Computed values

formula; space group; system; method; remark; result; experiment
WOs3; P63/mmc; -; r²SCAN; -; resistivity × MFP, worst axis 11.7 ×10⁻¹⁶ Ω m²; -
Tl1 Zr1; P4/mmm, No. 123; -; r²SCAN; -; "Vzz at the Zr nucleus 5.28 ×10²¹ V/m²; EFG asymmetry (Zr) 0.00; magnitude of the Zr quadrupole coupling constant 22.5 MHz; highest-frequency Zr NQR line 6.74 MHz; Vzz at the Tl nucleus -36.8 ×10²¹ V/m²; EFG asymmetry (Tl) 0.00"; -
germanium(IV) sulfate; C2/c, No. 15; -; r2SCAN+rVV10 and r2SCAN; -; "centre of the most intense infrared absorption band 949 cm⁻¹; absolute infrared intensity of the most intense band 1184 km/mol; infrared intensity sum 5846 km/mol; ωLO,max 1424 cm⁻¹"; -
Hf2 P2 Te4 Zr3; R-3m, No. 166; -; r2SCAN+rVV10; -; resistivity × MFP, worst axis 216 ×10⁻¹⁶ Ω m²; -
Fe5 Sn1; P-3m1, No. 164; -; r²SCAN; -; theoretical Eg (with SOC) 0.00 eV; -
gamma′-tetranickel nitride(111) surface; -; 4 Ni termination above N; r²SCAN; -; work function 5.0 eV; -
NiAs contact on O-terminated diamond(100); -; -; r²SCAN; -; γ_int -0.71 J/m2; -
BT4; Pmmn, No. 59; Cl_O center, 4e site at (0.25, 0.6, 0.94), most favorable growth conditions for the defect; r2SCAN with HSE06 band edges; further charges may be stable; formation energy in the 0 charge state with the Fermi level at the valence band maximum 2.36 eV; -
iron(IV) fluoride; P2_1/c, No. 14; -; r2SCAN+U+rVV10; -; "per-atom electron population of the occupied Fe(3d) states 5.5; centroid of the occupied Fe 3d PDOS (E_VBM = 0) -5.03 eV; per-atom electron population of the occupied F(2p) states 5.5; centroid of the occupied F 2p PDOS (E_VBM = 0) -2.01 eV"; -
TlSO2Cl; P21; -; r2SCAN+rVV10; -; "mh* (⊥ bc plane) 1.7 mₑ; hole effective mass along the c axis 3.7 mₑ; mh* (∥ b) 4.0 mₑ"; -
LiGaSi2O6 clinopyroxene; C2/c, No. 15; -; HSE06; -; "theoretical direct band gap 6.62 eV; theoretical Eg (with SOC) 6.48 eV; ρ_calc 3.72 g/cc; E_hull (compound itself excluded from the hull) 39 meV atom⁻¹"; -
K2CaHgCl6; R3; -; r2SCAN+SOC; -; "spin splitting ΔEVB 0.00 meV; spin splitting ΔCB 0.00 meV"; -
As2 Ca1 O6; P6_3/mcm, No. 193; -; r²SCAN; -; ωLO,max 787 cm⁻¹; -
C26H34N4; P-1, No. 2; at a pressure of 1 GPa; PBE0; -; theoretical minimum direct energy gap 3.042 eV; -
Au2 Hg2 In1 La3 Pd1; Amm2, No. 38; -; r²SCAN; -; "Vzz at the Pd nucleus 0.83 ×10²¹ V/m²; magnitude of the Pd quadrupole coupling constant 13.3 MHz; highest-frequency Pd NQR line 3.98 MHz; Vzz at the In nucleus 3.31 ×10²¹ V/m²; EFG asymmetry (In) 0.29"; -
CoSi2(110)/ferroelectric orthorhombic ZrO2(110) contact; -; -; r2SCAN+rVV10 with HSE06 band edges; this method failed a lab check: a barrier's change between two metals on one substrate; "electron Schottky barrier 1.63 eV; hole Schottky barrier 3.88 eV"; -
Al1 Ga1 N2; P2_1/m, No. 11; -; vdW-DF-C09; -; D(E) averaged from about 0.2 eV below to about 0.2 eV above EF 0.210 states/eV per atom; -
AgCl; P63/mmc; -; PBEsol; without LO-TO splitting; ω_max(Γ) 228 cm⁻¹; AgCl (Fm-3m): highest zone-centre phonon = 105 cm⁻¹ (290 K, far-infrared reflection)
Cu1 Nb2 Ti1; P4/nmm, No. 129; -; r²SCAN; -; "shear elastic modulus 32 GPa; Young modulus 89 GPa"; -
Ru3Cr–amorphous Al2O3 interface; -; -; r2SCAN with HSE06 band edges; "a learned potential made the glass; doubtful"; hole Schottky barrier 3.958 eV; -
Hf4NbIn3; P4/mmm; -; r²SCAN; -; "ħω_p 3.51 eV; root-mean-square Fermi velocity 4.35 ×10⁵ m/s; ρ·λ 18.5 ×10⁻¹⁶ Ω m²; minimum unscreened plasma frequency 1.18 eV; plasma frequency along the direction where it is highest 4.21 eV; product of bulk resistivity and mean free path (ρ0λ) along the optimal axis 12.9 ×10⁻¹⁶ Ω m²"; -
Bi2 Ge1 S4; Pnma, No. 62; -; r2SCAN shifted to the HSE06 gap+SOC; -; "theoretical absorption threshold measured from the band-gap energy 0.17 eV; lowest photon energy with direct absorption coefficient α_dir ≥ 10 μm⁻¹ 1.68 eV; direct-transition absorption coefficient α(589 nm) 22 per μm; theoretical maximum power conversion efficiency of a 0.5 μm thick solar cell from direct absorption 27.2 %"; -
C1 Se2 Te3 Y6; C2/m, No. 12; -; r2SCAN+rVV10; metallic, and in good metals electrons carry most of the heat; "bulk-to-shear modulus ratio 1.64; speed of sound (longitudinal) 4.81 km/s; vt 2.79 km/s; Debye sound velocity vD 3.10 km/s; Debye temperature TD 315 K; minimum lattice thermal conductivity κ_min 0.68 W/(m K)"; -
Cu(100) on top of Ba2OTe(001); -; -; r2SCAN+rVV10; this method failed a lab check: work of separation; work of separation 0.793 J/m2; -